DFT results

Y2NiIn in Pmc21; r²SCAN; theoretical bandgap energy: 0.00 eV
Ba1 Ca2 I6 in P-31m; r2SCAN+rVV10; theoretical bandgap energy: 4.23 eV
Pb1 S1 Se1 Sn1 in Amm2; GW (G0W0@PBE) (remark: doubtful: the step to a band edge, which was taken from another method's bands, may not hold here); theoretical bandgap energy: 1.04 eV
double perovskite Cs2AgInF6; HSE; theoretical bandgap energy: 4.30 eV
CaZrSiO5 in P-1; HSE; theoretical bandgap energy: 6.23 eV
cesium germanium iodide in P4/mbm; r²SCAN; theoretical bandgap energy: 0.59 eV; vs measured: CsGeI3 (perovskite): band gap 1.6 eV
ordered Sn0.5Si0.5O2 in P21/c, (001) biaxial strain, ε = +1.2%; HSE06@PBE; theoretical bandgap energy: 3.93 eV
indium(III) telluride in P21; HSE; theoretical bandgap energy: 1.74 eV; vs measured: In2Te3 (F-43m): band gap 1.0 eV (298 K)
Ca1 Ge2 Ni2 in I4/mmm; GGA-PBE; theoretical bandgap energy: 0.00 eV
ordered Au3Se0.5S1.5 in P1; HSE; theoretical bandgap energy: 2.49 eV
magnesium telluride in Fm-3m; B3LYP; theoretical bandgap energy: 1.49 eV; vs measured: MgTe (phase not stated): band gap 3.5 eV (approximate)
Bi3O2S2Cl in P4/nmm; HSE; theoretical bandgap energy: 1.28 eV
Br4 K1 Sb1 in Pnna; DD-r2SCANH with spin-orbit coupling; theoretical bandgap energy: 4.34 eV
L12 HfIr3, biaxially strained by +2.4% in the (001) plane, cell otherwise fixed; GGA-PBE; theoretical bandgap energy: 0.00 eV
rock-salt barium sulfide, at 6 gigapascals; GW (G0W0@PBEsol); theoretical bandgap energy: 3.12 eV; vs measured: BaS (Fm-3m) at ambient pressure: band gap 3.81 eV (an indirect gap, at an unstated temperature)
Al1 H6 I3 N2 in C2/m; HSE06+D3; theoretical bandgap energy: 3.32 eV
Pt3 Se6 Sn2 in R3m; HSE; theoretical bandgap energy: 1.08 eV
Li1 P1 Sr1 in P4/nmm, start: r²SCAN; GW (G0W0@r2SCAN); theoretical bandgap energy: 1.94 eV
Co1 F4 Mn1 in Cmmm; HSE; theoretical bandgap energy: 4.70 eV
Be1 C1 Mg1 in P63/mmc; DD-RSH-CAM; theoretical bandgap energy: 1.15 eV
rock-salt LiCl in Fm-3m; DFT-LDA; theoretical bandgap energy: 6.48 eV; vs measured: band gap 9.5 eV (approximate, exciton absorption not clearly separated, optical absorption)
Ga1 Li2 Na1 P2 in Pmc21; HSE; theoretical bandgap energy: 1.45 eV
ζ-Fe2N-type ditungsten carbide, uniaxially strained by +2.4% along [001]; GGA-PBEsol; theoretical bandgap energy: 0.00 eV; vs measured: unstrained W2C (orthorhombic, Pbcn): band gap 0 eV (metallic, no gap)
Ga1 Li1 O6 Si2 in Aea2; HSE; theoretical bandgap energy: 6.33 eV